r2SCAN+rVV10 gives a sheet of Ga2SeS [Pm] (2 layers) (remark: doubtful) a m_e* of 0.39 m₀.

rev-vdW-DF2 gives MnPtSeS3 [Cm] a mean bond length between the Pt site and its 6 nearest neighbours of 2.423 Å.

r2SCAN+rVV10 predicts that AlSb2Se2Cl4 [P-1] has a VB1–VB2 splitting of 0.73 eV.

r2SCAN gives Mg7Pd2In2 [Immm] an interband contribution to ε_2 at 0.5 eV of 61, an interband contribution to ε_2 at 0.75 eV of 51, an interband contribution to ε_2 at 1 eV of 32, an interband contribution to ε_2 at 1.25 eV of 25, an interband contribution to ε_2 at 1.5 eV of 21 and an interband contribution to ε_2 at 2 eV of 24.

r2SCAN predicts that WC-type ZrTe has a density of states at the Fermi level with spin-orbit coupling of 0.12 per eV per atom.

r2SCAN+rVV10 gives C16H13BrO2 [P21] a DOS effective mass m_d* of the conduction band of 8.3 m₀, a conduction-band effective DOS at 300 K of 6e+20 cm^-3, an energy distance from the lowest conduction band to the next of 0.00 eV, a hole effective mass m_p* of 15 m₀, a hole density-of-states effective mass of 7.9 m₀ and an effective density of states at the valence band edge at 300 K of 5.6e+20 cm^-3.

r2SCAN+rVV10 with HSE06 band edges gives Pb(111) on La2O3(0001) (A-type sesquioxide structure) a Schottky barrier height for electrons of 2.25 eV.

r2SCAN gives CaRuAs2 [P4/nmm] an average Bader volume per Ca atom of 13.7 Å^3, an average Bader volume per Ru atom of 17.7 Å^3 and an average Bader volume per As atom of 25.1 Å^3.

r2SCAN predicts that LaGaTeO6 [Pna21] has a volumetric mass density of 6.46 g/cm3 and a cohesive energy of 5.09 eV per atom.

r2SCAN+rVV10 with HSE06 band edges predicts that the Pnma SrCaSn(100)/F-43m BAs(110) heterointerface has a valence band discontinuity ΔE_v (positive if higher in the film) of 0.767 eV and a conduction band discontinuity ΔE_c (positive if higher in the film) of -0.368 eV.

r2SCAN+rVV10 predicts that Cmce P(010) on F-43m GaSb(100) has a work of separation of 0.44 J/m2, a closest atomic contact across the interface of 2.70 Å and a potential step due to the interface dipole of 0.04 eV.

r2SCAN predicts that Ca2FeN2 [Pnma] has a n(Fe 3d) per atom summed over filled states of 6.3, a mean energy of the filled iron 3d states measured from the valence band edge of -2.99 eV, a n(N 2p) per atom summed over filled states of 4.6 and a mean energy of the filled nitrogen 2p states measured from the valence band edge of -2.84 eV.

r2SCAN predicts that EuThGe2O7 [C2] has a shortest Ge–O distance of 1.74 Å, a shortest Th–O distance of 2.30 Å and a shortest Eu–O distance of 2.45 Å.

PBEsol predicts that a (100) slab of KAg3Te2 [C2/m] (15.7 Å thick film) has a γ_surf of 0.45 J/m2.

r2SCAN predicts that SmCu4Al8 [I4/mmm] has a G of 73.2 GPa, an elastic modulus of 181 GPa, a Poisson coefficient of 0.23, a volumetric mass density of 5.24 g/cm3, a bulk modulus of 113 GPa and a universal anisotropy index A^U of 0.02.

r2SCAN+SOC gives Cs2SnI4Br2 [C2/m] a r2SCAN band gap with spin-orbit coupling of 0.49 eV. Experiment gives Cs2SnI4Br2 (alloy, Fm-3m) an optical gap of 1.4 eV (film, UV-vis-NIR absorption edge).

LDA (VWN) gives TiCo [Pm-3m] (-1.2% uniaxial strain along [111]) (remark: doubtful) a total magnetic moment per atom of 0.00 μB per atom.

r2SCAN+rVV10 predicts that C13H18N2O3 [P21] has an enthalpy of formation of -0.16 eV per atom.

r2SCAN predicts that CaMgZn4N4 [P-3m1] has a total magnetic moment per atom of 0.00 μB per atom.

r2SCAN+U+rVV10 predicts that Co5(TeO3)4Cl2 [C2/c] has a hole density-of-states effective mass of 9.9 m₀, an effective density of states at the valence band edge at 300 K of 7.8e+20 cm^-3 and a separation of the two highest valence bands in the VBM spin channel of 0.00 eV.

r2SCAN+rVV10 gives Ba2SnAsP [P21/m] a distance to the convex hull of 92 meV/atom, a cohesive energy of 3.90 eV per atom, a volumetric mass density of 5.12 g/cm3 and a spin-orbit-corrected formation energy per atom of -0.990 eV per atom.

r2SCAN predicts that Pt6AuIn [P4/mmm] has a free-carrier plasma frequency of 5.69 eV, a Fermi velocity v_F (rms) of 4.55 ×10⁵ m/s, a figure of merit ρ_0λ of 7.59 ×10⁻¹⁶ Ω m², a min. plasma freq. of 5.59 eV, a largest principal value of ω_p of 5.74 eV and a ρ × λ (best axis) of 7.52 ×10⁻¹⁶ Ω m².

HSE06 predicts that CdAl4S7 [Pmn21] has a theoretical electronic band gap of 3.81 eV.

r2SCAN+rVV10 predicts that YSbI6 [C2] has an E_exf of 11.4 meV Å⁻², an E_exfol/atom of 69 meV/atom and an exfoliation energy E_exf referenced to a more stable stacking sequence of 11.8 meV Å⁻².

r2SCAN+U gives EuCu3Mn4O12 [Im-3] an interband contribution to ε_2 at 3 eV of 7.3 and an interband contribution to ε_2 at 5 eV of 6.3.

r2SCAN gives CaTiH6 [R-3m] a mean atomic volume of 9.7 Å3/atom.

r2SCAN+rVV10 gives roubaultite (Cu2U3O8(CO3)2(OH)2·4H2O) an effective mass m_n* for electrons 5° away from [111] of 12 m₀ and an effective mass m_n* for electrons 15° away from [10−1] of 50 m₀.

r2SCAN gives Hf7Zr3 [Immm] an average Bader volume per Hf atom of 23.1 Å^3 and an average Bader volume per Zr atom of 21.1 Å^3.

HSE06 gives SnO2 [C2/m] a theoretical minimum vertical band gap of 3.177 eV. As measured, SnO2 (P42/mnm) has a band gap of 3.5 eV (n-type electrode).

r2SCAN+U gives Ca2Cu(Te2O4F2)(TeO3)2 [P-1] an average Bader volume per Ca atom of 11.9 Å^3, an average Bader volume per Cu atom of 12.4 Å^3, an average Bader volume per Te atom of 21.4 Å^3, an average Bader volume per O atom of 15.2 Å^3 and an average Bader volume per F atom of 18.3 Å^3.

r2SCAN gives CaLa3Rh [Pm-3m] an interband contribution to ε_2 at 0.5 eV of 70, an interband contribution to ε_2 at 0.75 eV of 55, an interband contribution to ε_2 at 1 eV of 25, an interband contribution to ε_2 at 1.25 eV of 22, an interband contribution to ε_2 at 1.5 eV of 15 and an interband contribution to ε_2 at 2 eV of 14.

r2SCAN gives NbIrP [P-62m] a reflectivity (450 nm) of 48 %, a reflectivity (550 nm) of 50 %, a reflectivity (633 nm) of 56 % and a reflectivity (650 nm) of 55 %.